Computed values

r2SCAN+rVV10 gives Ra6Te5S (space group #12) a formation enthalpy of -2.02 eV atom⁻¹.
PBEsol gives Co7Cu (space group Fm-3m) an atomic volume of 10.5 A^3/atom.
RPBE predicts that Mn2Mo3O8 (space group P63mc) has a formation enthalpy of -1.67 eV atom⁻¹.
r2SCAN gives NaTl3F6 (space group Fm-3m) a principal EFG component Vzz at the Na site of 0.00 ×10²¹ V/m², a principal EFG component Vzz at the F site of 8.13 ×10²¹ V/m² and a F-site field-gradient asymmetry parameter of 0.00.
r2SCAN gives CaCuZnGa2 (space group #119) a spectral width of the hyperbolic regime of 0.00 eV and an interband ε2 averaged over 800–2500 nm of 20.
r2SCAN+rVV10 with HSE06 band edges predicts that Te(S) in Cd3TeS2 (space group #43) (site 8a at 0 0 0.14, in the growth that favours it most) has a defect formation energy at the valence band maximum (q = +2) of 1.05 eV and a defect formation energy at the valence band maximum (q = 0) of 0.06 eV.
TPSS gives Mg2SnSe4 (space group #227) (remark: doubtful: it includes the strain energy of another functional's geometry) a formation enthalpy of -0.91 eV atom⁻¹.
r2SCAN+U+rVV10 gives CdI2-type MnI2 a stiffness matrix element C11 of 51.5 GPa, a stiffness matrix element C12 of 15.9 GPa, a stiffness matrix element C13 of 7.5 GPa, a stiffness matrix element C33 of 23.6 GPa, a stiffness matrix element C44 of 6.0 GPa and a stiffness matrix element C14 of -1.4 GPa.
r2SCAN predicts that La6RhAg5 (space group #65) has a ρ × λ (worst axis) of 19.1 ×10⁻¹⁶ Ω m².
r2SCAN+rVV10 gives F-43m GaSb(110) on an I-42d CuAlTe2(110) substrate a W_sep of 1.13 J/m², a minimum atom–atom distance between film and substrate of 2.51 Å and an interface dipole potential step ΔV of -0.0521 eV.
r2SCAN+rVV10 predicts that neutral Vac(Cd) in Cd2Sn2SbAs3 (space group #5) (Cd-rich) has a formation energy E_f of 2.07 eV.
As measured, C12H8F2N2 (P21/c) has a volume of 10.15 Å³/atom (100 K, diffraction). r2SCAN+rVV10 gives C12H8F2N2 (space group #14) an atomic volume of 9.6 A^3/atom.
r2SCAN predicts that Ta2NbW (space group #123) has an absorptive part of the interband relative permittivity at 0.5 eV of 32, an absorptive part of the interband relative permittivity at 0.75 eV of 11, an absorptive part of the interband relative permittivity at 1 eV of 7.2, an absorptive part of the interband relative permittivity at 1.25 eV of 8.3, an absorptive part of the interband relative permittivity at 1.5 eV of 13 and an absorptive part of the interband relative permittivity at 2 eV of 13.
r2SCAN predicts that InGa3Sn2 (space group Cmmm) has an electronic density of states at the Fermi level N(EF) of 0.42 per eV per atom.
HSE06 + spin-orbit coupling gives holes in Bi3TaO7 (space group #20) a thermoelectric power at 900 K and a carrier density of 1e+18 cm⁻³ of 790 uV/K, a thermoelectric power at 900 K and a carrier density of 1e+19 cm⁻³ of 592 uV/K, a thermoelectric power at 900 K and a carrier density of 1e+20 cm⁻³ of 394 uV/K and a thermoelectric power at 900 K and a carrier density of 1e+21 cm⁻³ of 195 uV/K.
r2SCAN+rVV10 with HSE06 band edges predicts that Cu(i) in trigonal Se (space group #152) (in the growth that favours it most) has a defect formation energy at the valence band maximum (q = +1) of 0.57 eV, a defect formation energy at the valence band maximum (q = 0) of 1.38 eV, a defect formation energy at the valence band maximum (q = -1) of 2.43 eV, a defect formation energy at the valence band maximum (q = -2) of 4.06 eV and a defect formation energy at the valence band maximum (q = -3) of 5.43 eV.
r2SCAN predicts that NaLi2VO4 (space group #121) has a density of 2.797 g/cm^3, a mean distance to the closest neighbouring atom of 1.858 Å, an a-axis lattice constant of 4.979 Å, a c of 7.272 Å and an average of the 4 shortest interatomic distances from the Na site of 2.323 Å.
r2SCAN gives MgGaAl (space group F-43m) an optical absorption per unit volume of a small spherical particle in water between 400 and 700 nm of 4.0 μm²/μm³ and an optical absorption per unit volume of a small spherical particle in water between 700 and 1350 nm of 1.4 μm²/μm³.
PBEsol gives Co8Al (101) (space group #139) (9.4 Å film) a WF of 4.49 eV.
r2SCAN predicts that Zr3Ru3Si2Ge (space group #190) has a DOS within ~0.4 eV of EF of 0.454 states/eV per atom and a total energy minus that of the P-62m configuration in which 50% of pairs are unlike of -54.19 meV/atom.
r2SCAN+rVV10 predicts that the 155Gd Mössbauer spectrum of RbGdP2S6 (space group #2) has a Gd isomer shift relative to the SmPd3 source of 0.60 mm/s, a quadrupole coupling eQV_zz at the Gd site of 4.12 mm/s, a principal EFG component Vzz at the Gd site of 9.36 ×10²¹ V/m² and a Gd-site field-gradient asymmetry parameter of 0.51.
r2SCAN gives CaTcO3 (space group Pnma) (at 300 K) a median mean free path of heat-carrying phonons of 36 nm, a κ-weighted median phonon speed of 3.7 km/s and a median phonon scattering time for heat-carrying modes of 8.1 ps.
r2SCAN gives NdNi2Sn2 (space group #139) an electronic density of states at the Fermi level N(EF) of 0.67 per eV per atom.
r2SCAN with HSE06 band edges predicts that Zr(La) in KNaLaNbO5 (space group #129) (in the growth that favours it most) (remark: further charges may be stable) has a defect formation energy at the valence band maximum (q = 0) of 2.12 eV and a defect formation energy at the valence band maximum (q = -1) of 6.84 eV.